C4H3N2O3PZn (P21/c) / r²SCAN+rVV10 / mean atomic volume: 10 Å³ per atom; vs observed: volume = 11.05 Å³/atom (293 K, diffraction)
hexagonal NbNaSe<sub>2</sub> (P-6m2, #187) / HISS+SOC / mean atomic volume: 20 Å³ per atom; vs observed: NbNaSe2 (P63/mmc): volume = 20.10 Å³/atom (diffraction)
hexagonal Co<sub>3</sub>NbB<sub>2</sub> (P6/mmm, #191) / PET-OMat-S (machine-learned potential) / mean atomic volume: 10 Å³ per atom
hexagonal HfTe (P-6m2, #187) / r2SCAN / mean atomic volume: 24 Å³ per atom
Pb2SeTe (P-3m1) / PBEsol / mean atomic volume: 38 Å³ per atom
cubic TlAuPdZr (F-43m, #216) / r2SCAN / mean atomic volume: 19 Å³ per atom
tetragonal C<sub>12</sub>H<sub>20</sub>S<sub>6</sub> (I4<sub>1</sub>/a, #88) / r²SCAN+rVV10 / mean atomic volume: 10 Å³ per atom
TaMo (Pm-3m) / r2SCAN / mean atomic volume: 17 Å³ per atom
tetragonal Ba<sub>3</sub>As<sub>2</sub> (I-42d, #122) / r²SCAN+rVV10 / mean atomic volume: 37 Å³ per atom
Zr8O2N7 (R-3m) / r2SCAN / mean atomic volume: 12 Å³ per atom
rhombohedral ordered GaTe<sub>0.5</sub>Se<sub>0.5</sub> (R3m, #160) / MACE-MPA-0+D3(BJ) (machine-learned potential) / mean atomic volume: 27 Å³ per atom
RbGaTe2 (I-42d) / HSE06+D3 / mean atomic volume: 35 Å³ per atom